Computed values

| formula | space group | case | method | remark | result | experiment |
|---|---|---|---|---|---|---|
| RbCuHgCl4 | P2_1/m, #11 | - | r2SCAN+rVV10 | - | energy above hull 40 meV/atom; cohesive energy 2.77 eV/atom; density 4.64 g/cm³; formation energy with spin-orbit coupling -1.204 eV/atom | - |
| Ga8Ge | Fmmm, #69 | (001) surface plane, terminated by Ga2Ge over 3 Ga | r2SCAN | - | work function 4.40 eV | - |
| Y2Ru3Si5 | P4/mnc, #128 | - | r2SCAN | - | field gradient Vzz (Y) 4.87 ×10²¹ V/m²; field gradient's asymmetry (Y) 0.38 | - |
| Rb2VPoSe2 | C2/m, #12 | - | HSE06 | - | theoretical band gap 1.62 eV | - |
| Ca5PdAu2 | Pbam, #55 | - | r2SCAN | - | mean Bader charge (Ca) 1.30 e; mean Bader charge (Pd) -2.36 e; mean Bader charge (Au) -2.08 e | - |
| SrGa2B2O7 | Cmcm, #63 | (110) surface plane, terminated by O over GaO2, from the bulk band edges | HSE06 | - | surface electron affinity 1.84 eV | - |
| Na2MgAlF7 | Imma, #74 | electrons | HSE06 with spin–orbit coupling | - | Seebeck coefficient at 900 K (doping 1e+18 per cm³) -565 μV/K; Seebeck coefficient at 900 K (doping 1e+19 per cm³) -368 μV/K; Seebeck coefficient at 900 K (doping 1e+20 per cm³) -181 μV/K | - |
| lithium peroxide | Immm, #71 | - | HSE06 | - | theoretical band gap 4.08 eV | Li2O2 (P63/mmc): optical gap 3.0 eV (powder, 295 K, UV/Vis diffuse reflectance) |
| AuSiAs | R3m, #160 | - | WC | doubtful: it includes the strain energy of another functional's geometry | formation energy -0.01 eV/atom | - |
| Sc4AsSb2Bi | P2/m, #10 | - | PBEsol | - | density of states within about 0.4 eV of the Fermi level 0.225 states/eV per atom | - |
| Bi2ZnFeO6 | P4mm | - | r2SCAN+U | - | mean Bader charge (Bi) 1.96 e; mean Bader charge (Zn) 1.36 e; mean Bader charge (Fe) 1.88 e; mean Bader charge (O) -1.19 e | - |
| Tl4Br3At | Cmmm, #65 | - | RS-DDH | - | theoretical widest gap near the Fermi level 2.904 eV; theoretical gap between filled and empty levels 2.904 eV | - |
| LiNbO3-type magnesium metastannate | - | - | r2SCAN | - | bulk modulus 175 GPa | - |
| YSb3O9 | P21/m | at 300 K | r2SCAN | - | lattice thermal conductivity (a) 12 W/(m K); lattice thermal conductivity (b) 15 W/(m K); lattice thermal conductivity (c) 11 W/(m K) | - |
| CmRuCu | Imma, #74 | - | r2SCAN | - | states at the Fermi level per eV per atom of its element (Cm 6d) 0.45; states at the Fermi level per eV per atom of its element (Cm 5f) 0.11; states at the Fermi level per eV per atom of its element (Ru 4d) 1.01; states at the Fermi level per eV per atom of its element (Cu 3d) 0.12 | - |
| Ca2PaN3 | Immm, #71 | - | r2SCAN with spin–orbit coupling | - | r2SCAN gap with the coupling 1.49 eV | - |
| A15 Nb3Si | Pm-3n, #223 | silicon-site platinum (Pt(Si)), 1 in 8 | PBEsol | - | density of states within about 0.4 eV of the Fermi level 0.976 states/eV per atom | - |
| ZnGa6Sn2 | C2/m, #12 | - | r2SCAN | - | reflectance (450 nm) 77 %; reflectance (550 nm) 77 %; reflectance (633 nm) 79 %; reflectance (650 nm) 79 % | - |
| BaAc2ZnO5 | I4/mcm | - | r2SCAN | - | gap slope with pressure -2.5 meV/GPa; theoretical gap slope with log volume 0.27 eV; theoretical least direct gap slope with log volume -6.11 eV; hydrostatic bulk modulus 108 GPa | - |
| ScZrPd | Cmcm, #63 | - | r2SCAN | - | resistivity times mean free path along worst axis 44.2 ×10⁻¹⁶ Ω m² | - |
| Mg6CuZn | I4/mmm, #139 | - | r2SCAN | - | plasma frequency 7.50 eV; rms Fermi velocity 10.9 ×10⁵ m/s; resistivity times mean free path 10.0 ×10⁻¹⁶ Ω m²; lowest plasma frequency 7.49 eV; highest plasma frequency 7.51 eV; resistivity times mean free path along best axis 10.0 ×10⁻¹⁶ Ω m² | - |
| Sr2Mg3 | Fdd2, #43 | - | r2SCAN | - | states at the Fermi level 0.78 per eV per atom | - |
| Ba6Ag5Bi | Immm, #71 | - | r2SCAN | - | reflectance (450 nm) 45 %; reflectance (550 nm) 37 %; reflectance (633 nm) 42 %; reflectance (650 nm) 43 % | - |
| VIr3(110) [Pm-3m]/Nb(110) [Im-3m] | - | - | r2SCAN+rVV10 | - | work of separation 6.14 J/m²; shortest distance across 2.58 Å; contact potential 0.04 eV | - |
| Sr2CdAg4Ga3 | P-4m2, #115 | - | r2SCAN | - | theoretical band gap 0.00 eV | - |
| TaMoSi2C4 | P3m1 | at 2 GPa | HSE06 | - | density of states within about 0.2 eV of the Fermi level 0.284 states/eV per atom | - |
| Zn2TiGeN4 | I-4 | - | TASK | - | theoretical excess of the least direct gap over the band gap in TASK 0.35 eV | - |
| Y4GeTe4 | C2/m, #12 | - | r2SCAN+rVV10 | - | bulk over shear modulus 1.42; longitudinal sound speed 3.97 km/s; transverse sound speed 2.39 km/s; mean sound speed 2.64 km/s; Debye temperature 250 K; minimum lattice thermal conductivity 0.49 W/(m K) | - |
| Ti2Ni | Fmmm, #69 | - | HSE06 | doubtful: a missing or small moment may come from starting with too little spin, or none | volume 14.4 Å³/atom | Ti2Ni (Fd-3m): volume 14.94 Å³/atom (diffraction) |
| ZrMn5Al7 | Cm | - | r2SCAN | - | plasma frequency 1.45 eV; rms Fermi velocity 1.47 ×10⁵ m/s; resistivity times mean free path 37.0 ×10⁻¹⁶ Ω m²; lowest plasma frequency 1.31 eV; highest plasma frequency 1.57 eV; resistivity times mean free path along best axis 33.4 ×10⁻¹⁶ Ω m² | - |
| Sm3TiSb5 | P6_3/mcm, #193 | - | r2SCAN+rVV10 | - | colour CIELAB (L*) 77; colour CIELAB (a*) 4; colour CIELAB (b*) 2; colour CIELAB (C*) 5 | - |
| TlAlSiO4 | P21/c | - | r2SCAN+rVV10 | - | formation energy -2.74 eV/atom | - |